DFT results

Task: estimate the PBEsol result for K2ZnF4 (No. 227) (compare: structure).
Answer: volume in PBEsol 17.33 Å³ per atom and formation energy in PBEsol -2.525 eV per atom
In experiments on K2ZnF4 (I4/mmm), the volume is 15.42 Å³/atom (diffraction).

Task: estimate the PBEsol result for LaY2Ge6 (No. 115) (compare: mixture).
Answer: volume in PBEsol 21.26 Å³ per atom and formation energy in PBEsol -0.700 eV per atom